Simulation summary

Task: estimate the GW (G₀W₀@r2SCAN) result for SrSnF4 (space group P4/nmm, #129).
Answer: theoretical smallest direct gap 5.97 eV, quasiparticle renormalization factor Z at the VBM 0.81, quasiparticle renormalization factor Z at the CBM 0.83, bandgap calculated with spin–orbit coupling (SOC) 5.71 eV and theoretical minimum vertical band gap in the presence of SOC 5.96 eV

Task: estimate the HSE06 result for MgInCrO4 (space group P4_122, #91).
Answer: theoretical smallest direct gap 4.13 eV

Q: What does r2SCAN+rVV10 give for RbHg2F (space group Cmcm)?
A: The theoretical smallest direct gap is 1.20 eV and the bandgap calculated with spin–orbit coupling (SOC) is 0.37 eV.

Task: estimate the HSE06 result for AlMo4Te4Se4 (space group F-43m, #216).
Answer: theoretical smallest direct gap 1.02 eV

Task: estimate the HSE06 result for C10H8N2O3S (space group P-1, #2).
Answer: theoretical smallest direct gap 3.79 eV and bandgap calculated with spin–orbit coupling (SOC) 3.76 eV

Q: What does GW (G₀W₀@r2SCAN) give for Al4SiC4 (space group P63mc)?
A: The theoretical smallest direct gap is 2.92 eV, the quasiparticle renormalization factor Z at the VBM is 0.79 and the quasiparticle renormalization factor Z at the CBM is 0.81.
In the lab, it shows a smallest direct gap of 3.2 eV (hexagonal wurtzite-type Al4SiC4, phase modulated spectroscopic ellipsometry).

Task: estimate the HSE06 result for Ag2Se (space group Pnma).
Answer: theoretical smallest direct gap 0.35 eV, bandgap calculated with spin–orbit coupling (SOC) 0.27 eV and theoretical minimum vertical band gap in the presence of SOC 0.33 eV
Experiment gives Ag2Se (P212121) a band gap of 0.2 eV (polycrystal). Experiment gives Ag2Se (β, orthorhombic, P212121) a band gap of 0.15 eV (bulk).

Task: estimate the HSE06 result for Na2PbUTe4 (space group P2/m, #10).
Answer: theoretical smallest direct gap 1.36 eV

Task: estimate the HSE06 result for RaSe2 (space group C2/c, #15).
Answer: theoretical smallest direct gap 1.80 eV, bandgap calculated with spin–orbit coupling (SOC) 1.69 eV and theoretical minimum vertical band gap in the presence of SOC 1.73 eV

Q: What does HSE06 give for KGdGeS4 (space group P2_1, #4)?
A: The theoretical smallest direct gap is 3.52 eV.

Task: estimate the HSE06 result for RuSi2 (space group Cmce, #64).
Answer: theoretical smallest direct gap 1.14 eV and bandgap calculated with spin–orbit coupling (SOC) 1.12 eV

Q: What does B3LYP give for HgSO4 (space group Pmn21)?
A: The theoretical smallest direct gap is 3.72 eV.

Task: estimate the HSE06 result for SrVO(PO4) (space group C2/c).
Answer: theoretical smallest direct gap 2.66 eV

Q: What does r2SCAN+rVV10 give for C13H14Cl2N4OZn (space group P2/c, #13)?
A: The theoretical smallest direct gap is 3.64 eV.

Q: What does PBE+D3 give for β-lithium metagallate?
A: The theoretical smallest direct gap is 3.30 eV.
As measured, it has a band gap of 5.6 eV (powder, optical band gap).

Task: estimate the HSE06 result for Cs2MnAuCl6 (space group I4/mmm, #139).
Answer: theoretical smallest direct gap 1.29 eV and bandgap calculated with spin–orbit coupling (SOC) 1.18 eV